Calculated properties

Compound & Space group & experiment & Functional & Remark & Result \\
\hline
SrMg2ReN4 & Pmn21 & - & DFT-r2SCAN & - & Neel temperature 21 K; mean field temperature 44 K; Curie Weiss temperature 3.6 K; magnon bandwidth 31 meV; fastest magnon speed 18 km/s \\
Al3CrO6 & Pc & - & r²SCAN+U & - & Neel temperature 11 K; mean field temperature 33 K; Curie Weiss temperature 26 K; magnon bandwidth 11 meV; fastest magnon speed 0.86 km/s; slowest magnon speed 0.10 km/s \\
InCrO3 & Pnma & Néel temperature = 93 K (from susceptibility and heat capacity) & r²SCAN+U & - & Neel temperature 62 K; mean field temperature 83 K; Curie Weiss temperature -49 K; magnon bandwidth 18 meV; fastest magnon speed 5.0 km/s \\
PdAuF$_{6}$ & P$\bar{1}$ & - & DFT-r2SCAN & - & Neel temperature 15 K; mean field temperature 21 K; Curie Weiss temperature 7.6 K; magnon bandwidth 22 meV; fastest magnon speed 5.5 km/s; slowest magnon speed 1.4 km/s \\
TlCr4VS8 & Cm & - & DFT-r2SCAN & - & Neel temperature 179 K; mean field temperature 339 K; Curie Weiss temperature 38 K; magnon bandwidth 145 meV; fastest magnon speed 8.8 km/s; slowest magnon speed 3.8 km/s \\
Ba2FeWO6 & R-3m & Ba2FeWO6 (double perovskite, Fm-3m): Néel temperature = 20 K (polycrystal, neutron powder diffraction) & r²SCAN+U & - & Neel temperature 17 K; mean field temperature 28 K; Curie Weiss temperature -26 K; magnon bandwidth 3.8 meV; fastest magnon speed 2.5 km/s; slowest magnon speed 1.9 km/s \\
CoFeF$_{4}$ & P2$_{1}$/c & - & r²SCAN+U & - & Neel temperature 47 K; mean field temperature 64 K; Curie Weiss temperature -69 K; magnon bandwidth 11 meV; fastest magnon speed 3.5 km/s; slowest magnon speed 2.3 km/s \\
La$_{2}$CoSnO$_{6}$ & P2$_{1}$/c & - & r²SCAN+U & - & Neel temperature 6.3 K; mean field temperature 12 K; Curie Weiss temperature -25 K; magnon bandwidth 3.3 meV; fastest magnon speed 2.0 km/s \\
Cu5O4(AsO4)2 & P-1 & - & DFT-r2SCAN & - & Neel temperature 10 K; mean field temperature 15 K; Curie Weiss temperature -6.4 K; magnon bandwidth 9.8 meV; fastest magnon speed 5.6 km/s; slowest magnon speed 2.0 km/s \\
ZrTaCo$_{2}$ & P2$_{1}$/m & - & DFT-r2SCAN & The state that began with all its spins parallel has moments of quite other sizes, and lies 28 meV per spin above this order in r2SCAN, which is far less than in the model. So its spins don't follow the model, and none of these values can be relied on & Neel temperature 275 K; mean field temperature 366 K; magnon bandwidth 548 meV; fastest magnon speed 160 km/s \\
MnFe$_{2}$F$_{6}$ & P4$_{2}$/mnm & - & r²SCAN+U & - & Neel temperature 63 K; mean field temperature 84 K; Curie Weiss temperature -75 K; magnon bandwidth 11 meV; fastest magnon speed 3.3 km/s; slowest magnon speed 2.5 km/s \\
CsTi$_{2}$Cl$_{7}$ & P2/c & - & r²SCAN+U+rVV10 & - & Neel temperature 5.3 K; mean field temperature 24 K; Curie Weiss temperature 0.28 K; magnon bandwidth 17 meV; fastest magnon speed 4.0 km/s \\